Measured properties

| compound | cell volume V [Å³], measured |
|---|---|
| NaCl (sodium chloride structure, Fm-3m, Z = 4, 298 K) | 179.3 |
| Cs3AlP2 (P21/c, Z = 8, diffraction) | 1815 |
| HoCoB5O10 (P21/c, Z = 4, diffraction) | 603.4 |
| CeAl (Pm-3m, 2 atoms per cell) | 57.07 |
| Hf2S (hexagonal, P63/mmc, Z = 2) | 116.2 |
| YCo3B2 (P6/mmm, Z = 1, polycrystal, powder XRD) | 66.62 |
| RbSb (P212121, Z = 8, diffraction) | 674.7 |
| V2CdO4 (Fd-3m, 56 atoms per cell, diffraction) | 657.4 |